Computed values

* VP$_2$O$_7$ [Fdd2, no. 43]: r2SCAN+U elastic stiffness constant C$_{44}$ 27.3 GPa, elastic stiffness constant C$_{55}$ 40.0 GPa, elastic stiffness constant C$_{66}$ 46.3 GPa
* Sr$_2$Ca$_2$AsBiO [I4mm, no. 107], +3% biaxial strain in (110), no Poisson relaxation: GGA-PBEsol median optical transition energy 3.280 eV, strain energy per atom 15.64 meV atom⁻¹, average in-plane stress (tensile positive) 3.069 GPa
* Ru3RhAl4 [P4/mmm], Cd substituting for Al (next to 4 Rh and 4 Ru), 1 in 16: HSE06 hybrid DFT substitution energy E$_{sub}$ 3.35 eV
* LaPdP [I4$_1$md, no. 109]: r2SCAN meta-GGA L* 72, CIE a* -2, yellowness (b*) 4, C*$_{ab}$ 5
* LaMg6Ni6 [Immm]: r2SCAN meta-GGA absorption cross section per unit volume of a small sphere in water from 400 to 700 nm 19 μm²/μm³, absorption cross section per unit volume of a small sphere in water from 700 to 1350 nm 4.4 μm²/μm³
* Ti$_2$VPt [P4$_2$/mmc, no. 131]: r2SCAN+SOC anisotropy constant K -1.39 MJ/m³, magnetic anisotropy energy (MAE) -0.52 meV per magnetic atom
* epsilon-Ag3Sn [Pmmn]: HISS computed bandgap energy 0.00 eV; vs experiment: band gap = 0 eV (a metal, no gap)
* C$_{13}$H$_{12}$HgN$_8$ [P-1, no. 2]: r2SCAN+SOC E$_g$ (r2SCAN+SOC) 1.97 eV
* SrLa$_2$Pd$_2$ [P4/mbm, no. 127]: r2SCAN meta-GGA L* 78, CIE a* -3, yellowness (b*) 8, C*$_{ab}$ 9
* hexagonal tungsten disilicide, +1% (10-10) biaxial strain: r2SCAN meta-GGA volume 13.5 Å³/atom; vs experiment: unstrained WSi2 (I4/mmm): volume = 13.48 Å³/atom (diffraction)
* beta-pyrochlore CsOs$_2$O$_6$: r2SCANh spin magnetic moment μ$_S$ on the osmium atom 0.94 μ_B
* CuTi$_2$Se$_4$ [Fd-3m, no. 227]: r2SCAN meta-GGA R(450 nm) 28 %, R(550 nm) 41 %, R(633 nm) 37 %, R(650 nm) 36 %
* defect chalcopyrite zinc thiogallate: HSE06 hybrid DFT computed minimum direct band gap 3.55 eV
* La$_8$IrAl$_2$ [C2/m, no. 12]: r2SCAN meta-GGA electric field gradient V$_{zz}$ at Al -1.38 ×10²¹ V/m², (V$_{xx}$ − V$_{yy}$)/V$_{zz}$ at the Al site 0.51, magnitude of C$_Q$(Al) 4.88 MHz, highest-frequency Al NQR line 1.40 MHz
* Cu2TiO5 [Cmcm]: r2SCAN+U heat of formation -1.47 eV per atom
* Pd$_5$B$_2$ on a H-terminated diamond (001) substrate: r2SCAN with HSE06 band edges (remark: this method failed its lab check) Φ$_{Bn}$ 4.86 eV, Φ$_{Bp}$ 0.44 eV